First-principles data

| compound | symmetry | system | method | remark | result | experiment |
|---|---|---|---|---|---|---|
| KMg2Hg2 | I4/mmm | - | PBEsol with the coupling to phonons | - | γ 8.72 mJ/(mol K²) | - |
| GaIr$_{2}$Li | Fm$\bar{3}$m, no. 225 | - | PBEsol with the coupling to phonons | - | γ 12.35 mJ/(mol K²) | - |
| Ga$_{2}$TeSe | P3m1, no. 156 | two-dimensional crystal, 3 layers | PBEsol+D3(BJ) | - | cleaving energy 0.52 J m-2 | - |
| SnCoLi$_{2}$O$_{4}$ | P2/c, no. 13 | - | r²SCAN+U | - | formation energy from the elements -1.91 eV/atom | - |
| MoTiC | P3m1, no. 156 | - | r²SCAN | without LO-TO splitting | highest phonon wavenumber at q = 0 (without LO–TO splitting) 659 cm^-1 | - |
| B1 SrSe | - | at 2 GPa | PET-OMat-S (machine-learned potential) | - | volume per atom 29.9 Å3/atom | SrSe (Fm-3m) at ambient pressure: volume 30.23 Å³/atom (diffraction) |
| YRh3Al | Pm-3m | - | PET-OMAD-S (machine-learned potential) | without LO-TO splitting | highest phonon wavenumber at q = 0 (without LO–TO splitting) 519 cm^-1 | - |
| LuOsSi | Pnma | - | r²SCAN | - | formation energy from the elements -0.77 eV/atom | - |